Computed values

According to r²SCAN+rVV10, BaTa4S8 (#2) has a plasma frequency of 2.30 eV, a rms Fermi velocity of 3.38 ×10⁵ m/s, a resistivity times mean free path of 32.4 ×10⁻¹⁶ Ω m², a lowest plasma frequency of 0.32 eV, a highest plasma frequency of 3.08 eV and a resistivity times mean free path along best axis of 18.5 ×10⁻¹⁶ Ω m². At the PET-OMAD-S (machine-learned potential) level, RuGa2 (#70) (+2% biaxial strain in the (100) plane) shows an energy relative to the unstrained cell of 11.21 meV/atom and a mean in-plane stress, positive in tension of 6.268 GPa. According to PBEsol, KBiSn2O6 (R3) has a volume of 13.6 Å³ per atom. According to r²SCAN, TlPt3O4 (Fm-3m) has an elastic constant (C11) of 229 GPa, an elastic constant (C12) of 155 GPa and an elastic constant (C44) of 56.4 GPa. At the r²SCAN level, BiMgRuO6 (#163) shows a shear modulus of 61.0 GPa, a Young's modulus of 157 GPa, a Poisson ratio of 0.28, a density of 6.68 g/cm³, a hydrostatic bulk modulus of 111 GPa and a universal anisotropy index of 0.56. At the r²SCAN+U level, SrMnF6 (R-3) shows a shear modulus of 10.2 GPa, a Young's modulus of 25.4 GPa, a Poisson ratio of 0.24, a density of 3.67 g/cm³, a hydrostatic bulk modulus of 15.8 GPa and a universal anisotropy index of 27. Experiment gives SrMnF6 (BaGeF6 type, R-3m) a density of 4.43 g/cm³ (powder, X-ray density). At the HSE06 level, Tl2VCl5F (#107) shows a sizes of the largest moments within atomic spheres (V) of 0.76 μB. At the r²SCAN level, FeIr3 (#47) shows a theoretical band gap of 0.00 eV. According to r²SCAN, Mo2N (#60) has a volume of 12.2 Å³ per atom. In experiments on Mo2N (I41/amd), the volume is 11.76 Å³/atom (diffraction). At the HSE06 + SOC level, holes in LaZnSbO (#129) shows a highest power factor over relaxation time (with a coefficient of at least 100 microvolt per K, 300 K) of 4.7 ×10¹⁰ W/(m K² s) and a highest power factor over relaxation time (with a coefficient of at least 100 microvolt per K, 600 K) of 24 ×10¹⁰ W/(m K² s). According to HSE06, Tm-124 (Ba2TmCu4O8) (remark: 4f levels left out) has a theoretical band gap of 0.00 eV. According to r²SCAN+U+rVV10 shifted to the HSE06 gap, Tl2GaTiCl6 (P-1) has a theoretical onset above band gap of 0.28 eV, an onset of direct absorption at 10 per μm of 3.90 eV, a direct absorption at 589 nm of 0.00 per μm and an efficiency of an ideal solar cell 0.5 μm thick by direct absorption of 4.9 %. According to HSE06, CrRh4CuGa2 (P4/mmm) (at 10 GPa) has a volume of 12.7 Å³ per atom. At the r²SCAN level, SrIr2Zn (#166) shows a site moments (Ir) of 0.09 μB. At the r²SCAN level, Ni4Pd5 (I4/mmm) shows a resistivity times mean free path along worst axis of 10.6 ×10⁻¹⁶ Ω m² and a spin polarisation of current of 51 %. At the r²SCAN level, MgNi4In (#216) (remark: metallic, and in good metals electrons carry most of the heat) shows a bulk over shear modulus of 2.63, a longitudinal sound speed of 5.34 km/s, a transverse sound speed of 2.68 km/s, a mean sound speed of 3.01 km/s, a Debye temperature of 380 K and a minimum lattice thermal conductivity of 1.1 W/(m K). According to r²SCAN, La3AuGe (#2) has a states at the Fermi level of 0.71 per eV per atom. According to r²SCAN, TiNiB3 (#63) has an elastic constant (C44) of 161 GPa, an elastic constant (C55) of 189 GPa and an elastic constant (C66) of 159 GPa. At the r²SCAN level, SrCa4Rh (Immm) (remark: elastically unstable) shows an elastic constant (C44) of -8.1 GPa, an elastic constant (C55) of 12.3 GPa and an elastic constant (C66) of 1.4 GPa. At the r²SCAN + SOC level, electrons in Sr2YTaO6 (I4/m) shows a Seebeck coefficient at 600 K (doping 1e+18 per cm³) of -689 μV/K, a Seebeck coefficient at 600 K (doping 1e+19 per cm³) of -492 μV/K, a Seebeck coefficient at 600 K (doping 1e+20 per cm³) of -300 μV/K and a Seebeck coefficient at 600 K (doping 1e+21 per cm³) of -126 μV/K. According to r²SCAN+rVV10, glassy Sb53Te47 (remark: a learned potential made the glass) has a harmonic heat capacity (100 K) of 0.170 J/(g K), a harmonic heat capacity (150 K) of 0.185 J/(g K), a harmonic heat capacity (200 K) of 0.192 J/(g K), a harmonic heat capacity (250 K) of 0.195 J/(g K), a harmonic heat capacity (300 K) of 0.196 J/(g K) and a harmonic heat capacity (400 K) of 0.198 J/(g K). At the r²SCAN+rVV10 level, Ba5Bi2Sb (Pbam) shows a plasma frequency of 0.74 eV, a rms Fermi velocity of 3.23 ×10⁵ m/s, a resistivity times mean free path of 304 ×10⁻¹⁶ Ω m², a lowest plasma frequency of 0.45 eV, a highest plasma frequency of 0.95 eV and a resistivity times mean free path along best axis of 210 ×10⁻¹⁶ Ω m². According to PET-OMat-S (machine-learned potential), Mg substituting for Ti (site 1 of 3) in Ti4CoCu3 (P4mm) (1 in 16) has a substitution energy of 1.35 eV. According to PET-MAD-S 1.6 (machine-learned potential), ScTi5 (#189) has a lowest optical phonon at the zone centre (negative if imaginary) of 125.6 cm⁻¹.